Calculated properties

formula & space group & system & functional & remark & result & experiment \\
\hline
C7H14BiNO2S2 & P21 & - & r²SCAN+rVV10 & - & ⟨q$_{Bader}$⟩(N) -1.11 e; ⟨q$_{Bader}$⟩(H) 0.04 e; ⟨q$_{Bader}$⟩(Bi) 1.50 e; ⟨q$_{Bader}$⟩(C) 0.34 e; ⟨q$_{Bader}$⟩(O) -1.26 e; ⟨q$_{Bader}$⟩(S) -0.45 e & - \\
ZnMnTeO6 & P-31c & - & r²SCAN+U and HSE06 & - & highest polar LO phonon frequency 743 1/cm & - \\
Ni$_{3}$CoHf$_{4}$Ge$_{4}$ & I$\bar{4}$2m & +1% biaxial strain in the (001) plane & r2SCAN & - & density of states within about 0.4 eV of the Fermi energy 0.600 states/eV per atom; E$_{strained}$ − E$_{unstrained}$ 2.345 meV atom⁻¹; half-trace of the in-plane stress tensor (compression negative) 2.561 GPa & - \\
Sr2ScGaO5 & Ima2 & - & HSE06 & - & theoretical minimum direct band gap 4.51 eV; theoretical SOC-corrected band gap 4.51 eV & - \\
Ti$_{2}$TaO$_{6}$ (11$\bar{2}$0) & P$\bar{3}$1m & 5.0 Å film & PBEsol+SOC & - & net magnetic moment μ 0.1 μB/atom & - \\
CsTlI2 & P4/mmm & - & r²SCAN shifted to the HSE06 gap + spin-orbit coupling & - & photon energy hν at the 1 per micron onset of direct absorption 3.38 eV; theoretical absorption onset energy minus bandgap 0.51 eV; photon energy hν at the 10 per micron onset of direct absorption 3.80 eV; direct absorption coefficient at 589 nm 0.00 per μm; ideal PCE at 0.5 μm absorber thickness (direct transitions only) 1.6 % & - \\
Co$_{3}$La & R$\bar{3}$m & - & r2SCAN & - & bulk resistivity times mean free path along the axis where the product is largest 41.7 ×10⁻¹⁶ Ω m² & - \\
hexagonal CdLiBO$_{3}$ & - & electron carriers & HSE06 + spin-orbit coupling & - & largest ratio of power factor to scattering time at room temperature 3.0 ×10¹⁰ W/(m K² s); largest ratio of power factor to scattering time at 600 K 8.2 ×10¹⁰ W/(m K² s); largest ratio of power factor to scattering time at 900 K 15 ×10¹⁰ W/(m K² s) & - \\
NiCsCl$_{3}$ (11$\bar{2}$0) & P6$_{3}$/mmc & top layer half a plane of CsNiCl, then Cl & r²SCAN+U+rVV10 & - & energy of the lowest unoccupied surface state below the CBM 1.08 eV; mean in-plane tensile surface stress 0.1 N/m & - \\
I4/mmm TiAl3(001) on I4/mcm AgAuF4(100) & - & - & r²SCAN+rVV10 & - & minimum atom–atom distance between film and substrate 1.81 Å; interfacial dipole shift -1.87 eV & - \\
Ti$_{6}$C$_{2}$O$_{2}$N & C2/m & - & r2SCAN & - & CIELAB lightness 80; a* -1; CIELAB yellow-blue coordinate b* 7; C*$_{ab}$ 7 & - \\
CoSnS$_{2}$O$_{8}$ & P$\bar{1}$ & - & r²SCAN+U & - & theoretical band gap E$_{g}$ 3.5 eV & - \\
CrLiK$_{2}$Cl$_{6}$ & P$\bar{3}$m1 & - & r²SCAN+U+rVV10 & - & Curie-Weiss temperature θ$_{CW}$ -11 K & - \\
MoNdBa$_{2}$O$_{6}$ & P$\bar{1}$ & - & r²SCAN+U & - & vibrational contribution to the free energy at 50 K 49 meV atom⁻¹; vibrational contribution to the free energy at 100 K 46 meV atom⁻¹; vibrational contribution to the free energy at 200 K 31 meV atom⁻¹; vibrational contribution to the free energy at 298 K 7 meV atom⁻¹; vibrational contribution to the free energy at 600 K -105 meV atom⁻¹; vibrational contribution to the free energy at 1000 K -311 meV atom⁻¹ & - \\
MgHgSe2 & P3m1 & Li on Hg's site & r²SCAN+rVV10 with HSE06 band edges & further charges may be stable & (+/-) level relative to the valence band maximum 0.11 eV; (+/-) level's depth below the conduction band minimum 1.04 eV & - \\
Al$_{2}$CuPt$_{2}$NiTi$_{2}$ & P$\bar{4}$m2 & - & r2SCAN & - & Cu 3d PDOS per atom integrated over occupied states 9.7; Cu 3d-band center vs. E$_{F}$ (occupied states) -3.45 eV; Al 3p PDOS per atom integrated over occupied states 2.6; Al 3p-band center vs. E$_{F}$ (occupied states) -3.93 eV & - \\
triclinic CaSi$_{2}$O$_{5}$ & - & electron carriers & r²SCAN + spin-orbit coupling & - & largest ratio of power factor to scattering time at room temperature 2.8 ×10¹⁰ W/(m K² s); largest ratio of power factor to scattering time at 600 K 7.8 ×10¹⁰ W/(m K² s); largest ratio of power factor to scattering time at 900 K 14 ×10¹⁰ W/(m K² s) & - \\
MgSO$_{4}$ & I4$_{1}$/amd & - & PBEsol & without LO-TO splitting & top zone-centre optical mode 1130 1/cm & MgSO4 (Pnma): highest zone-centre phonon = 1256 cm⁻¹ (powder, Raman spectroscopy) \\
TaAgSb$_{2}$Te$_{6}$ & P$\bar{3}$ & - & r²SCAN+rVV10 & the magnetic order is undecided & largest site-resolved magnetic moment 0.37 Bohr magnetons; magnetic polarization J 0.00 T; magnitude of the spin polarisation of the Fermi-level density of states 0.00 %; energy change from FM to the most stable non-FM ordering -4 meV per magnetic atom & - \\
LaSrON & R3m & - & r2SCAN & - & average on-site force constant of Sr 106 N/m; average on-site force constant of La 170 N/m; average on-site force constant of O 67 N/m; average on-site force constant of N 106 N/m & - \\
C$_{2}$H$_{10}$N$_{2}$O$_{6}$P$_{2}$Zn$_{2}$ & P2$_{1}$/c & P monovacancy & r²SCAN+rVV10 with HSE06 band edges & - & (2+/+) level relative to the valence band maximum 0.71 eV; (2+/+) level's depth below the conduction band minimum 6.39 eV; (+/0) level relative to the valence band maximum 1.04 eV; (+/0) level's depth below the conduction band minimum 6.05 eV; (0/-) level relative to the valence band maximum 2.82 eV; (0/-) level's depth below the conduction band minimum 4.28 eV & - \\
In2Ga3AlAs6 & C222 & - & HSE06 & - & mean atomic volume 25 Å³ per atom & - \\
Mg$_{4}$La & I4/m & - & r2SCAN & - & width of the photon-energy range with hyperbolic dispersion 0.00 eV; average interband contribution to Im(ε) in the 800–2500 nm range 51 & - \\
TaCo2 & Fd-3m & -1.5% uniaxial strain along [111] & EAM (force field) & - & E$_{strained}$ − E$_{unstrained}$ 2.024 meV atom⁻¹; applied uniaxial stress (σ > 0 for tension) -3.333 GPa & - \\
ScRbP$_{2}$S$_{7}$ & C2 & - & r²SCAN+rVV10 shifted to the HSE06 gap & - & RI (long-wavelength limit) 2.21; optical dielectric constant 4.86; real part of the complex refractive index at 589 nm 2.31; static electronic birefringence 0.098; Δn at 589 nm 0.130; Abbe no. 16 & - \\
Ir$_{0.75}$Rh$_{0.25}$Si & Pnma & randomly substituted solid solution & r2SCAN & - & mean atomic volume 14 Å³ per atom & - \\
Cs$_{4}$Sb$_{2}$O$_{5}$ & Cm & - & r²SCAN and r²SCAN+rVV10 & - & highest polar LO phonon frequency 727 1/cm & - \\
La3BiO7 & Cmcm & holes & HSE06 + spin-orbit coupling & - & Seebeck coefficient α for a doping density of 1e+18/cm³ at 900 K 774 μV/K; Seebeck coefficient α for a doping density of 1e+19/cm³ at 900 K 576 μV/K; Seebeck coefficient α for a doping density of 1e+20/cm³ at 900 K 378 μV/K; Seebeck coefficient α for a doping density of 1e+21/cm³ at 900 K 185 μV/K & - \\
CuRhFe & P4/nmm & - & LDA & - & theoretical band gap E$_{g}$ 0.0 eV & - \\
InPtRhLa & P$\bar{3}$m1 & - & r2SCAN & - & CIELAB lightness 77; a* 0.00; CIELAB yellow-blue coordinate b* 0.00; C*$_{ab}$ 0.00 & - \\
α-quartz SiO$_{2}$ & P3$_{2}$21 & defect pair of Ga at the Si position and N at the O position & HSE06 & - & total magnetic moment in charge state +1 1 Bohr magnetons; total magnetic moment in charge state 0 2 Bohr magnetons; total magnetic moment in charge state -1 1 Bohr magnetons; total magnetic moment in charge state -2 0 Bohr magnetons & - \\
Mg15Mn & P-6m2 & - & r2SCAN & - & zz component of the Mn electric-field-gradient tensor in its principal axis system -0.21 ×10²¹ V/m²; asymmetry parameter η of the Mn EFG tensor 0.00; unsigned quadrupole coupling constant (QCC) of Mn 1.66 MHz; position of the highest-frequency peak in the manganese NQR spectrum 0.497 MHz & - \\